Cs2PdI2Cl4 in I4/mmm was studied in HSE06 hybrid DFT, where its calculated direct gap Eg^dir equals 1.70 eV.
La3Cu4Ge4 in Immm was studied in r2SCAN meta-GGA, where its volume equals 20.2 Å3/atom.
Rb2KPuCl6 in P21/c was studied in r2SCAN+U, where its modulus of the Pu atomic spin moment with SO coupling equals 4.55 μ_B and its net spin magnetisation including spin-orbit coupling equals 4.85 μB per formula unit.
C14H12FeN2O6 in C2/c was studied in r2SCAN+rVV10, where its ΔE to next VB (same spin) equals 0.00 eV.
Within r2SCAN meta-GGA, Ga3PSe3 in Pmn2_1 is found to have a ΔEf of -0.65 eV per atom.
Within r2SCAN shifted to the HSE06 gap, AgPu2O8 in C2/m is found to have a calculated absorption threshold measured from the band-gap energy of 0.27 eV, a direct absorption edge (α = 10 μm⁻¹) of 1.95 eV, an absorption coefficient at 589 nm from direct transitions of 16 per μm and an ideal solar cell efficiency η (thickness L = 0.5 μm, direct absorption) of 22.5 %.
Within r2SCAN meta-GGA, GaAlAsSb in R3m is found to have a unit-cell parameter a of 4.186 Å, a cell length c of 41.04 Å, a volumetric mass density of 4.694 g/cc and a ⟨dNN⟩ of 2.525 Å.
RuSn2 in I4/mcm was studied in DFT-LDA, where its volume equals 18.9 Å3/atom. Measurements on it find a volume of 19.37 Å³/atom (diffraction).
Within MEAM (force field), Mn5CoNi in R3m (under biaxial strain of -2% in the (0001) plane) is found to have a strain-induced change in total energy of 8.307 meV/atom and an average in-plane stress (tensile positive) of -5.849 GPa.
ordered K0.5Li0.5SnCl3 in P1 was studied in r2SCAN+rVV10, where its conduction-band effective mass equals 0.89 m_e.
Within r2SCAN+U, Mn3Al4Cr2O12 in C2/m is found to have a number of 2p electrons per oxygen atom in filled states of 5.2 and a VBM-referenced center of mass of the occupied O 2p partial DOS of -3.77 eV.
Co2B in I4/mcm (under biaxial strain of +2.4% in the (001) plane) was studied in r2SCAN meta-GGA, where its magnetization M equals 0.91 μ_B/atom. As measured, Co2B (I4/mcm) has a net moment of 0.54 μB/atom (at a low temperature, by magnetometry, on a single crystal).
Ir8Pd in I4/mmm was studied in r2SCAN meta-GGA, where its 450 nm reflectance equals 75 %, its 550 nm reflectance equals 75 %, its 633 nm reflectance equals 77 % and its 650 nm reflectance equals 77 %.
Within r2SCAN+rVV10, ordered Rb0.5K0.5S in P-62m is found to have an electron density-of-states effective mass of 0.73 m_e, a CB effective density of states at 300 K of 1.6e+19 cm⁻³, an energy separation to the next conduction band of 0.10 eV, a mh* of 3.0 m_e, a mh* (DOS) of 4.7 m_e and an effective density of states in the valence band at 300 K of 2.6e+20 cm⁻³.
Within r2SCAN+rVV10, C20H30N2O6P2 in P-1 is found to have an energy above the convex hull of 168 meV/atom, a cohesive energy (E_coh) of 4.65 eV per atom and a volumetric mass density of 1.40 g/cc.
Within r2SCAN meta-GGA, TiNiZn in Cmcm is found to have a bare Drude plasma energy of 2.99 eV, a lowest principal unscreened plasma frequency of 2.82 eV, a ħω of the lowest plasmon of 14.83 eV, a −ε1/ε2 at 633 nm of 0.02, a percentage of solar radiation absorbed by an opaque slab of 42 % and a T_vis of a 10 nm film of 21 %.
LaIrAl5 in P4/mmm was studied in LDA (VWN)+SOC, where its near-Fermi-level density of states (DOS, window half-width ≈ 0.2 eV) equals 0.277 states/eV per atom.
Y3As2Se in P-3m1 was studied in r2SCAN meta-GGA, where its number of 4d electrons per yttrium atom in filled states equals 2.0, its number of 4s electrons per arsenic atom in filled states equals 1.5, its band center ε_4s − EF of occupied As states equals -11.30 eV, its number of 4p electrons per arsenic atom in filled states equals 4.0, its band center ε_4p − EF of occupied As states equals -3.21 eV and its number of 4p electrons per selenium atom in filled states equals 4.7.
Within r2SCAN meta-GGA, O3-NaTiS2 is found to have a volume of 18.4 Å3/atom. Experiment gives it a volume of 17.87 Å³/atom (diffraction).
amorphous Y59Si41 oxide was studied in r2SCAN+rVV10 (remark: a learned potential made the glass), where its Cahill–Pohl κ_min at 300 K equals 1.0 W/(m K), its Cahill–Pohl κ_min in the high-temperature limit equals 1.2 W/(m K), its longitudinal sound velocity equals 5.82 km s⁻¹ and its S-wave velocity equals 3.09 km s⁻¹.
Within DFT-LDA, IrAgCu2 in P4/mmm (at 10 GPa) is found to have a softest optical mode frequency at q = 0 (negative if unstable) of 114.6 1/cm.
Within r2SCAN meta-GGA, HfRhIn5 in P4/mmm (at 1 GPa) is found to have a near-Fermi-level density of states (DOS, window half-width ≈ 0.2 eV) of 0.373 states/eV per atom.
Mg4Ni2Ga3 in C2/m was studied in r2SCAN meta-GGA, where its 450 nm reflectance equals 54 %, its 550 nm reflectance equals 54 %, its 633 nm reflectance equals 61 % and its 650 nm reflectance equals 63 %.
BaNd2ZnO5 in I4/mcm was studied in r2SCAN shifted to the HSE06 gap (remark: 4f levels left out), where its direct absorption edge (α = 1 μm⁻¹) equals 5.34 eV, its calculated absorption threshold measured from the band-gap energy equals 0.81 eV, its direct absorption edge (α = 10 μm⁻¹) equals 5.74 eV, its absorption coefficient at 589 nm from direct transitions equals 0.00 per μm and its ideal solar cell efficiency η (thickness L = 0.5 μm, direct absorption) equals 0.0 %.